Calculated properties

Task: estimate the r2SCAN result for chalcopyrite BeGeAs2.
Answer: electron Frohlich coupling 0.091, electron polaron binding 3.3 meV, hole Frohlich coupling 0.092, hole polaron binding 3.4 meV and hole polaron mass 0.30 m_e

Q: What does r2SCAN give for VBe2C2 (P63/mmc)?
A: The volume is 7.6 Å³/atom.

Q: What does LDA give for IrPtSn4 (P4/mmm) (+1.6% biaxial strain parallel to (001))?
A: The mean in-plane stress, positive in tension is 2.625 GPa.

Q: What does PBEsol give for In4Al2Sb3As3 (P-4m2)?
A: The bulk modulus is 52 GPa.

Task: estimate the r2SCAN+U result for MgFe2O4 (Imma).
Answer: net magnetic moment 0.00 μB/atom
Measurements on MgFe2O4 (spinel, Fd-3m) find a saturation moment per atom of 0.157 μB (0 K).

Task: estimate the r2SCAN result for Co17Ni12 (I-43m).
Answer: largest atomic moment 2.04 μB, magnetisation 1.48 T, size of the spin polarisation at Fermi level 71 % and lead of parallel spins over the best other order 33 meV per magnetic atom

Task: estimate the Boltzmann equation in r2SCAN+U result for CeNiTeO6 (P42nm) (remark: without scattering by spins).
Answer: ratio of the best direction's lattice thermal conductivity to the worst's at 300 K by the Boltzmann equation in r2SCAN+U 1.20, lattice thermal conductivity in its worst direction at 300 K by the Boltzmann equation in r2SCAN+U 3.43 W/(m K) and mean lattice thermal conductivity at 300 K by the Boltzmann equation in r2SCAN+U 3.90 W/(m K)

Task: estimate the HSE06 result for BaMg4Ga2Pb (P4/mmm).
Answer: calculated band gap 0.00 eV

Q: What does SevenNet-0 (machine-learned potential) give for WInO4 (P21/c) (uniaxial strain ∥ [100]: -3.6%, transverse dimensions constant)?
A: The lowest optical phonon at the zone centre (negative if imaginary) is -228.4 cm⁻¹.

Task: estimate the r2SCAN+rVV10 result for Fr2FeS2 (Ibam).
Answer: magnetisation 0.29 T

Q: What does r2SCAN give for Hf2CB (I41/amd)?
A: The density of states within about 0.2 eV of the Fermi level is 0.313 states/eV per atom.

Task: estimate the r2SCAN result for ScFe4B2 (Cmmm).
Answer: field gradient Vzz (Sc) -2.23 ×10²¹ V/m², field gradient's asymmetry (Sc) 0.08, quadrupole coupling size (Sc) 11.9 MHz, highest NQR line (Sc) 2.54 MHz, field gradient Vzz (B) -0.58 ×10²¹ V/m² and field gradient's asymmetry (B) 0.23

Q: What does r2SCAN give for BaAg2As2 (I4/mmm)?
A: The volume is 23.6 Å³/atom.
Experiment gives it a volume of 23.02 Å³/atom (295 K, diffraction).

Q: What does r2SCAN give for Li3Y2InF12 (P2/c)?
A: The density is 4.32 g/cm³, the energy above competing phases is 23 meV/atom and the cohesive energy is 5.11 eV/atom.

Q: What does r2SCAN give for Sc4AsSeS2 (P2/m)?
A: The wavelength (dip in reflectance) is 550 nm and the reflectance (dip in reflectance) is 20 %.

Task: estimate the r2SCAN+rVV10 result for NiMnTeS (R3m).
Answer: mean Bader charge (Ni) -0.09 e, mean Bader charge (Mn) 1.11 e, mean Bader charge (Te) -0.08 e and mean Bader charge (S) -0.94 e

Q: What does r2SCAN give for RhSb deposited on 3C-SiC(001)?
A: The interface energy is 1.41 J/m².

Q: What does r2SCAN+rVV10 give for a neutral Cd vacancy in ordered Mg0.5Cd0.5Te (R3m) (Cd-rich limit)?
A: The change of net moment is 0.0 μB.

Q: What does r2SCAN give for Ba2In2Sn7 (C2/m)?
A: The states at Fermi level with spin-orbit coupling is 0.37 per eV per atom.

Q: What does r2SCAN give for Ru2CoNiSi4 (Cmmm) (+0.5% biaxial strain parallel to (010))?
A: The lattice constant a is 5.758 Å, the lattice constant b is 8.028 Å, the lattice constant c is 4.061 Å, the density is 7.644 g/cm³, the mean distance to the nearest neighbour is 2.459 Å and the shortest distance from Ni to its first shell of neighbours is 2.470 Å.

Q: What does r2SCAN give for Cu2Au2Ge (C2/m)?
A: The permittivity at 633 nm (ε1) is -11 and the permittivity at 633 nm (ε2) is 18.

Q: What does r2SCAN+rVV10 give for Ba6Sn2NS (Fm-3m)?
A: The site moments (Sn) is 0.06 μB.

Task: estimate the r2SCAN+U result for MgMnGe2O6 (C2/c) (at 300 kelvin).
Answer: lattice thermal conductivity within one 100 nm grain (a) 4.3 W/(m K), lattice thermal conductivity within one 100 nm grain (b) 3.5 W/(m K) and lattice thermal conductivity within one 100 nm grain (c) 6.4 W/(m K)

Task: estimate the r2SCAN result for ZrV2Ga4 (I4/mmm).
Answer: plasma frequency 1.97 eV, rms Fermi velocity 3.74 ×10⁵ m/s, resistivity times mean free path 48.2 ×10⁻¹⁶ Ω m², lowest plasma frequency 1.28 eV, highest plasma frequency 2.24 eV and resistivity times mean free path along best axis 37.3 ×10⁻¹⁶ Ω m²

Q: What does r2SCAN+rVV10 give for silver(100) on calcium sulfide (100)?
A: The shortest distance across is 2.73 Å and the interface dipole is 1.25 eV.

Q: What does r2SCAN give for Li4(O2)3 (Cc)?
A: The log moment slope with log volume is 0.03 and the hydrostatic bulk modulus is 52.9 GPa.

Task: estimate the r2SCAN with spin–orbit coupling result for electrons in Li2AuIn (F-43m) (remark: The undoped crystal's own electrons and holes change the coefficient by 10 μV/K or more up to 10²¹ per cm³ at 300 K, up to 10²¹ at 600 K and up to 10²¹ at 900 K, and the second set's often at heavier doping and lower temperature too. Those values hang on the overlap, and on giving electrons and holes the same relaxation time. r2SCAN can close a real gap. HSE06 gives these bands no gap).
Answer: Seebeck coefficient at 300 K (doping 1e+18 per cm³) 0 μV/K, Seebeck coefficient at 300 K (doping 1e+19 per cm³) 0 μV/K, Seebeck coefficient at 300 K (doping 1e+20 per cm³) 0 μV/K and Seebeck coefficient at 300 K (doping 1e+21 per cm³) 0 μV/K

Task: estimate the r2SCAN result for Ca2Pt2Ge (Fdd2).
Answer: resistivity times mean free path along worst axis 57.6 ×10⁻¹⁶ Ω m²

Q: What does r2SCAN give for the (001) surface of YRhGe2 (Immm) (ending in half a plane of Y over 2 Ge)?
A: The outer atoms move out from slab middle (Y) is -0.40 Å.

Q: What does r2SCAN give for the 119Sn Mössbauer spectrum of Au4GaSn2Sb (P2/m)?
A: The mean isomer shift against CaSnO3 or SnO2 is 2.44 mm/s.

Q: What does r2SCAN give for HfVAl2 (P4/mmm)?
A: The Neel temperature is 627 K, the mean field temperature is 744 K, the magnon bandwidth is 354 meV and the fastest magnon speed is 130 km/s.

Task: estimate the r2SCAN result for Ti2Ni4Ga3 (C2/m).
Answer: resistivity times mean free path along worst axis 20.8 ×10⁻¹⁶ Ω m²